Calculated properties

* lanthanum zinc titanium oxide (La2ZnTiO6) (space group P21/c, monoclinic): first-order quasi-harmonic phonons in HSE06 (with r2SCAN's k-mesh correction) Reuss bound on the bulk modulus at room temperature calculated with the HSE06 hybrid functional 155.9 GPa, HSE06 average coefficient of linear thermal expansion between 300 and 1000 K 10.8 ppm/°C, αL (directional avg., 300 K, HSE06) 9.6 ppm/°C, average Grüneisen parameter at room temperature (HSE06) 1.67, specific heat at constant pressure at room temperature calculated with HSE06 207 J/(mol K), HSE06-calculated thermal pressure slope αV·KT at room temperature 4.56 MPa/K
* cesium magnesium sulfide (Cs2MgS2) (space group Ibam, orthorhombic): first-order quasi-harmonic phonons in HSE06 (with r2SCAN's k-mesh correction) Reuss bound on the bulk modulus at room temperature calculated with the HSE06 hybrid functional 17.4 GPa, αL (directional avg., 300 K, HSE06) 26.9 ppm/°C, average Grüneisen parameter at room temperature (HSE06) 1.39, specific heat at constant pressure at room temperature calculated with HSE06 121.5 J/(mol K), HSE06-calculated thermal pressure slope αV·KT at room temperature 1.59 MPa/K, quasi-harmonic atomic volume at room temperature (HSE06) 34.75 Å3/atom
* ordered Ga0.2Al0.8Sb (space group Imm2, orthorhombic): first-order quasi-harmonic phonons in HSE06 (with r2SCAN's k-mesh correction) Reuss bound on the bulk modulus at room temperature calculated with the HSE06 hybrid functional 54.7 GPa, average Grüneisen parameter at room temperature (HSE06) 0.52, specific heat at constant pressure at room temperature calculated with HSE06 45.8 J/(mol K), HSE06-calculated thermal pressure slope αV·KT at room temperature 0.68 MPa/K, quasi-harmonic atomic volume at room temperature (HSE06) 29.46 Å3/atom, proportion of the positive thermal expansion contribution cancelled by negative-Grüneisen phonons at room temperature in HSE06 34 %
* calcium lanthanum tantalum oxide (Ca2LaTaO6) (space group Pc, monoclinic): first-order quasi-harmonic phonons in HSE06 (with r2SCAN's k-mesh correction) Reuss bound on the bulk modulus at room temperature calculated with the HSE06 hybrid functional 130.5 GPa, HSE06 average coefficient of linear thermal expansion between 300 and 1000 K 10.1 ppm/°C, αL (directional avg., 300 K, HSE06) 8.9 ppm/°C, average Grüneisen parameter at room temperature (HSE06) 1.46, specific heat at constant pressure at room temperature calculated with HSE06 204 J/(mol K), HSE06-calculated thermal pressure slope αV·KT at room temperature 3.56 MPa/K
* Al2GeTe (space group I-42d, tetragonal): first-order quasi-harmonic phonons in HSE06 (with r2SCAN's k-mesh correction) Reuss bound on the bulk modulus at room temperature calculated with the HSE06 hybrid functional 53.9 GPa, HSE06 average coefficient of linear thermal expansion between 300 and 1000 K 6.6 ppm/°C, αL (directional avg., 300 K, HSE06) 5.9 ppm/°C, average Grüneisen parameter at room temperature (HSE06) 0.69, specific heat at constant pressure at room temperature calculated with HSE06 90.8 J/(mol K), HSE06-calculated thermal pressure slope αV·KT at room temperature 0.97 MPa/K
* calcium ferrite-type MgAl2O4: first-order quasi-harmonic phonons in HSE06 (with r2SCAN's k-mesh correction) Reuss bound on the bulk modulus at room temperature calculated with the HSE06 hybrid functional 205.2 GPa, HSE06 average coefficient of linear thermal expansion between 300 and 1000 K 10.93 ppm/°C, αL (directional avg., 300 K, HSE06) 8.8 ppm/°C, average Grüneisen parameter at room temperature (HSE06) 1.69, specific heat at constant pressure at room temperature calculated with HSE06 120.4 J/(mol K), HSE06-calculated thermal pressure slope αV·KT at room temperature 5.53 MPa/K; vs experiment: bulk modulus = 213 GPa (calcium ferrite type, pressure derivative fixed to 4); MgAl2O4 (Fd-3m): heat capacity = 115.9 J/(mol K) (298.15 K, evaluated compilation); MgAl2O4 (spinel, Fd-3m): linear thermal expansion coefficient = 8.8 10⁻⁶/K, Grüneisen parameter = 1.403 (single crystal, 298 K, thermodynamic, with Hill average bulk modulus)
* PrBO3 (space group C2/c, monoclinic): first-order quasi-harmonic phonons in HSE06 (with r2SCAN's k-mesh correction) Reuss bound on the bulk modulus at room temperature calculated with the HSE06 hybrid functional 149.4 GPa, HSE06 average coefficient of linear thermal expansion between 300 and 1000 K 7.9 ppm/°C, αL (directional avg., 300 K, HSE06) 6.5 ppm/°C, average Grüneisen parameter at room temperature (HSE06) 1.36, specific heat at constant pressure at room temperature calculated with HSE06 80.5 J/(mol K), HSE06-calculated thermal pressure slope αV·KT at room temperature 2.94 MPa/K
* strontium gallium phosphide (Sr3Ga2P4) (space group C2/c, monoclinic): first-order quasi-harmonic phonons in HSE06 (with r2SCAN's k-mesh correction) Reuss bound on the bulk modulus at room temperature calculated with the HSE06 hybrid functional 50.0 GPa, HSE06 average coefficient of linear thermal expansion between 300 and 1000 K 13.0 ppm/°C, αL (directional avg., 300 K, HSE06) 12.3 ppm/°C, average Grüneisen parameter at room temperature (HSE06) 1.25, specific heat at constant pressure at room temperature calculated with HSE06 211.5 J/(mol K), HSE06-calculated thermal pressure slope αV·KT at room temperature 1.91 MPa/K
* ZnInAlO4 (space group Cmcm): first-order quasi-harmonic phonons in HSE06 (with r2SCAN's k-mesh correction) Reuss bound on the bulk modulus at room temperature calculated with the HSE06 hybrid functional 165.2 GPa, αL (directional avg., 300 K, HSE06) 4.9 ppm/°C, average Grüneisen parameter at room temperature (HSE06) 0.92, specific heat at constant pressure at room temperature calculated with HSE06 130.2 J/(mol K), HSE06-calculated thermal pressure slope αV·KT at room temperature 2.45 MPa/K, quasi-harmonic atomic volume at room temperature (HSE06) 11.62 Å3/atom
* Y2Sc4Si6O21 (space group C2): first-order quasi-harmonic phonons in HSE06 (with r2SCAN's k-mesh correction) Reuss bound on the bulk modulus at room temperature calculated with the HSE06 hybrid functional 157.0 GPa, HSE06 average coefficient of linear thermal expansion between 300 and 1000 K 4.3 ppm/°C, αL (directional avg., 300 K, HSE06) 3.0 ppm/°C, average Grüneisen parameter at room temperature (HSE06) 0.62, specific heat at constant pressure at room temperature calculated with HSE06 554 J/(mol K), HSE06-calculated thermal pressure slope αV·KT at room temperature 1.43 MPa/K
* orthorhombic LaYO3 (space group Pnma): first-order quasi-harmonic phonons in HSE06 (with r2SCAN's k-mesh correction) Reuss bound on the bulk modulus at room temperature calculated with the HSE06 hybrid functional 136.8 GPa, HSE06 average coefficient of linear thermal expansion between 300 and 1000 K 8.2 ppm/°C, αL (directional avg., 300 K, HSE06) 7.2 ppm/°C, average Grüneisen parameter at room temperature (HSE06) 1.32, specific heat at constant pressure at room temperature calculated with HSE06 106.0 J/(mol K), HSE06-calculated thermal pressure slope αV·KT at room temperature 3.01 MPa/K; vs experiment: LaYO3 (Pnma): linear thermal expansion coefficient = 11.1 10⁻⁶/K (doped with 10 mol% Sr, dry air, dilatometry)
* Ti3Al2O (space group P4132): first-order quasi-harmonic phonons in HSE06 (with r2SCAN's k-mesh correction) Reuss bound on the bulk modulus at room temperature calculated with the HSE06 hybrid functional 155.8 GPa, HSE06 average coefficient of linear thermal expansion between 300 and 1000 K 9.9 ppm/°C, αL (directional avg., 300 K, HSE06) 8.7 ppm/°C, average Grüneisen parameter at room temperature (HSE06) 1.59, specific heat at constant pressure at room temperature calculated with HSE06 128.4 J/(mol K), HSE06-calculated thermal pressure slope αV·KT at room temperature 4.13 MPa/K
* NaBC (space group P63/mmc, hexagonal): first-order quasi-harmonic phonons in HSE06 (with r2SCAN's k-mesh correction) Reuss bound on the bulk modulus at room temperature calculated with the HSE06 hybrid functional 123.4 GPa, HSE06 average coefficient of linear thermal expansion between 300 and 1000 K 10.8 ppm/°C, αL (directional avg., 300 K, HSE06) 8.5 ppm/°C, average Grüneisen parameter at room temperature (HSE06) 1.26, specific heat at constant pressure at room temperature calculated with HSE06 44.4 J/(mol K), HSE06-calculated thermal pressure slope αV·KT at room temperature 3.19 MPa/K